Calculated properties

- KAg2SbS4 in I-42m: r2SCAN cell volume per atom 25 Å^3/atom; vs observed: volume = 25.01 Å³/atom (diffraction)
- CuMg2GaSe4 in No. 121: AMSET without the carriers' screening of phonons (r²SCAN's bands fitted to HSE06's, with spin-orbit coupling) electron mobility at 600 K (AMSET) 123 cm² V⁻¹ s⁻¹, peak n-type thermoelectric power factor S²σ at 600 K from AMSET 4.6 μW/(cm K²), Seebeck coefficient calculated with AMSET at 600 K and an electron concentration of 10¹⁹ cm⁻³ -179 μV K⁻¹, peak dimensionless figure of merit for electron carriers at 600 K with an assumed phonon thermal conductivity κ_ph 0.23, AMSET electron mobility along the second-best axis at 600 K 123 cm² V⁻¹ s⁻¹, Fröhlich scattering rate for electrons in the pristine material at 600 K 70.1 per ps
- dilithium tetraborate (Li2B4O7) in No. 110: r2SCAN (remark: signs depend on the cell's orientation) d15 -6.4 pC/N, d31 2.0 pC/N, d33 -20.4 pC/N; vs observed: piezoelectric coefficient d15 = 8.07 pC/N (single crystal), piezoelectric coefficient d31 = -2.63 pC/N (single crystal, 298 K), piezoelectric coefficient d33 = 19.5 pC/N (single crystal, 298 K)
- Ta(110) (Im-3m) on a LaAlO3(110) (Pm-3m) substrate: r²SCAN+rVV10 d_min (film–substrate) 2.15 Å, interfacial dipole energy 1.99 eV
- Ca5RhPd4 in No. 123: r2SCAN elastic shear modulus 23.9 GPa, Young's modulus (Y) 63.9 GPa, Poisson coefficient 0.33, density ρ 5.76 g/cm³, K 64.3 GPa, A_U 0.53
- Na3Ag3W2O6F6 in No. 148, N at the O position: r²SCAN with HSE06 band edges acceptor ionization energy (0/-) 1.50 eV, (0/-) thermodynamic transition level below the conduction band edge 2.52 eV
- Sc6RuGa2 (10-10) surface in No. 189, 13.2 Å thick film: PBEsol surface energy per unit area 1.4 J/m^2
- zirconium oxide (ZrO2) in No. 29: r2SCAN mean net atomic charge of Zr from Bader analysis 2.69 e, mean net atomic charge of O from Bader analysis -1.35 e